rVV10 run on LaCu2 (P6/mmm) finished: lattice constant a = 4.369 Å, lattice constant c = 3.869 Å [experimental value: a = 4.346, c = 3.807 Å (AlB2 type, X-ray powder diffraction)]
r2SCAN+rVV10 run on monolayer InSe supported on Ti(101̄0) (remark: the sheet didn't stay whole) finished: unrelaxed work of separation = 5.01 J/m², spacing = 1.32 Å, work function of the contact = 4.00 eV, change of vacuum level on adding the sheet = 1.04 eV
DFT-r2SCAN run on WNi6Sb (Pmm2) finished: reflectance (450 nm) = 61 %, reflectance (550 nm) = 60 %, reflectance (633 nm) = 60 %, reflectance (650 nm) = 61 %
r2SCAN with HSE06 band edges run on TmRbO₂ (R3̄m), Tmᵢ defect (remark: further charges may be stable; 4f levels left out) finished: transition level above valence band (+3/+1) = 3.60 eV, transition level below conduction band (+3/+1) = 1.55 eV
DFT-r2SCAN run on Cu₂GdO₄ (C2/c) finished: mean linear thermal expansion at 300 K = 6.9 ppm/K, mean linear thermal expansion from 300 to 1000 K = 8.2 ppm/K, fully quasi harmonic thermal expansion at 300 K = 7.0 ppm/K, mean Gruneisen parameter at 300 K = 1.15, thermal pressure at 300 K = 3.4 MPa/K, zero point swelling = 0.67 % of volume
DFT-r2SCAN run on Na₃AlS₃O₁₂ (R3̄) finished: field gradient Vzz (Na) = 0.79 ×10²¹ V/m², field gradient's asymmetry (Na) = 0.27, quadrupole coupling size (Na) = 1.99 MHz, highest NQR line (Na) = 1.01 MHz, field gradient Vzz (S) = 3.16 ×10²¹ V/m², field gradient's asymmetry (S) = 0.98
DFT-HSE06 run on LaAlO3 (Imma) finished: electronic permittivity = 4.18, refractive index = 2.04, birefringence = 0.014, reflectance below the gap = 0.118, electronic polarisability = 6.70 Å³ per formula unit [experimental value: LaAlO3 (R-3c): refractive index 2 (single crystal, at 611 nm); LaAlO3 (perovskite, R-3c): electronic permittivity 4.51 (single crystal, FTIR reflectivity with factorized TO-LO fit)]
DFT-r2SCAN run on BaMg2FeH8 (P-3m1) finished: mean Bader charge (Ba) = 1.48 e, mean Bader charge (Mg) = 1.68 e, mean Bader charge (Fe) = 0.14 e, mean Bader charge (H) = -0.62 e
r2SCAN with HSE06 band edges run on BaMg(CO₃)₂ (barium magnesium carbonate) (R3̄), Ni_Mg defect, at the allowed chemical potentials that minimize its formation energy finished: formation energy with Fermi level in mid gap = 0.46 eV
r2SCAN+rVV10 run on Na3TaS2Se2 (Fmm2) finished: calculated smallest direct gap = 2.157 eV
PBEsol+DMFT run on BiPd₂Te (P6̄m2), uniaxial [11̄00] strain of -2.4% finished: largest lasting moment of a d shell in the paramagnet = 0.030 μB, largest instantaneous moment of a d shell = 0.706 μB, mass enhancement of the quasiparticles = 1.022
DFT-r2SCAN run on Rh₅ScY₄ (P4/mmm) (remark: metallic, and in good metals electrons carry most of the heat) finished: bulk over shear modulus = 3.21, longitudinal sound speed = 4.68 km/s, transverse sound speed = 2.20 km/s, mean sound speed = 2.47 km/s, Debye temperature = 275 K, minimum lattice thermal conductivity = 0.70 W/(m K)
DFT-r2SCAN run on CaIn2Ga (I4/mmm) finished: states at the Fermi level = 0.47 per eV per atom
DFT-r2SCAN run on Ti₂Sc₂C₃ (C2/m) finished: bulk modulus = 151 GPa
DFT-HSE06 run on VO₂F (vanadium dioxide fluoride) (Cc) finished: calculated least direct gap = 2.95 eV, calculated band gap with spin-orbit coupling = 2.92 eV
DFT-r2SCAN run on Sb₃S₂ (I4/mmm) finished: density of states within about 0.2 eV of the Fermi level = 0.470 states/eV per atom